Calculated properties

Compound & Symmetry & Functional & Bulk modulus [GPa] & measured \\
\hline
Mg$_{4}$Rh$_{2}$SnGe & P$\bar{6}$m2 & DFT (r2SCAN) & 93 & - \\
La$_{2}$ZnRuO$_{6}$ & R$\bar{3}$ & DFT (r2SCAN) & 173 & - \\
Sc7Pd3H8 & P4/mmm & DFT (r2SCAN) & 109 & - \\
SrWMoO$_{7}$ & P2$_{1}$/c & DFT (r2SCAN) & 30 & - \\
MgZnHg4S5Se & Cm & DFT-PBEsol & 60 & - \\
SnGeSTe & Pm & DFT-PBEsol & 37 & - \\
AgZn4Al & C2/c & DFT (r2SCAN) & 70 & - \\
tantalum diboride & Pmmn & DFT (r2SCAN) & 257 & TaB2 (AlB2-type hexagonal, P6/mmm): bulk modulus = 336.3 GPa (powder, equation of state from high-pressure X-ray diffraction) \\
PdCuNiSn$_{2}$ & P3m1 & DFT-PBEsol & 126 & - \\
orthorhombic yttrium trifluoride & - & DFT (r2SCAN) & 123 & - \\
ZrNiAuAl & P$\bar{3}$m1 & DFT (r2SCAN) & 153 & - \\
YAg$_{2}$O$_{4}$ & C2/c & DFT (r2SCAN) & 151 & - \\
K$_{2}$Pt(H$_{2}$O$_{2}$)(CN)$_{4}$ & C2/c & DFT (r2SCAN) & 19 & - \\
La$_{4}$BiSbAs$_{2}$ & P2/m & r2SCAN+rVV10 & 63 & - \\
Ti8Ga4CN3 & P-3m1 & DFT (r2SCAN) & 166 & - \\
MgHg$_{3}$S$_{2}$Se$_{2}$ & R3m & SevenNet-l3i5 (machine-learned potential) & 45 & - \\
Ni$_{3}$MnSe$_{4}$ & P$\bar{4}$3m & DFT (r2SCAN) & 40 & - \\
Ba2YAlSe5 & P-1 & r2SCAN+rVV10 & 38 & - \\
Mg$_{5}$BeNiS$_{8}$ & Immm & PET-MAD-S 1.6 (machine-learned potential) & 70 & - \\
LuYSi$_{2}$O$_{7}$ & C2 & DFT (r2SCAN) & 153 & - \\
K2EuGeSe5 & P21/c & r2SCAN+rVV10 & 28 & - \\
Sr2Al2Si2P3N3 & P1 & DFT-PBEsol & 106 & - \\
TmMn$_{6}$Ga$_{2}$Sn$_{4}$ & P6/mmm & DFT (r2SCAN) & 68 & - \\
Rh2CuAl8 & C2/m & DFT (r2SCAN) & 130 & - \\